Simulation summary

Q: What does HSE give for Ra3SnSi3Se (space group Cm)?
A: The calculated Eg^dir is 0.99 eV and the calculated fundamental gap including spin–orbit effects is 1.00 eV.

Experimentally, CdSe (F-43m) has a band gap of 1.7 eV (zincblende, 300 K) and a density of 5.66 g/cm³ (zinc blende).
Q: What does HSE06+D3 give for zinc-blende CdSe (space group F-43m)?
A: The calculated Eg^dir is 1.58 eV, the calculated fundamental gap including spin–orbit effects is 1.45 eV, the mass density is 5.73 g/cm3 and the energy above the lowest-energy combination of other phases is -348 meV atom⁻¹.

Task: estimate the HSE06+D3 result for Ge2Te3 (space group C2).
Answer: calculated Eg^dir 1.38 eV, mass density 5.60 g/cm3 and energy above the lowest-energy combination of other phases 67 meV atom⁻¹

Task: estimate the HSE result for RbLuZnTe2S (space group Cmcm).
Answer: calculated Eg^dir 2.00 eV, calculated fundamental gap including spin–orbit effects 1.85 eV and calculated minimum direct band gap with spin-orbit coupling 1.85 eV

Q: What does r²SCAN give for Ni2Hf3S6 (space group P31m)?
A: The calculated Eg^dir is 0.95 eV.

Task: estimate the HSE result for NaSr2Cd2Sb3 (space group Pnma).
Answer: calculated Eg^dir 0.73 eV, calculated fundamental gap including spin–orbit effects 0.53 eV and calculated minimum direct band gap with spin-orbit coupling 0.53 eV

Task: estimate the HSE result for TiS2I2 (space group C2/m).
Answer: calculated Eg^dir 1.71 eV, calculated fundamental gap including spin–orbit effects 1.30 eV and calculated minimum direct band gap with spin-orbit coupling 1.42 eV

In the lab, GeO2 (rutile, P42/mnm) shows a band gap of 4.6 eV (single crystal, spectroscopic ellipsometry) and a band gap of 4.68 eV (10 K, optical absorption).
Task: estimate the HSE result for GeO2 (space group Ima2).
Answer: calculated Eg^dir 5.83 eV and calculated fundamental gap including spin–orbit effects 5.65 eV

Q: What does r²SCAN give for CsLuW2O8 (space group P2/c)?
A: The calculated Eg^dir is 3.85 eV and the calculated fundamental gap including spin–orbit effects is 3.80 eV.

Task: estimate the HSE result for RaSrAl4O8 (space group Imm2).
Answer: calculated Eg^dir 6.32 eV, calculated fundamental gap including spin–orbit effects 5.98 eV and calculated minimum direct band gap with spin-orbit coupling 6.31 eV

Task: estimate the HSE result for GaCrO3 (space group R-3).
Answer: calculated Eg^dir 5.12 eV

Q: What does HSE give for SrZnAsF (space group P4/nmm)?
A: The calculated Eg^dir is 1.51 eV.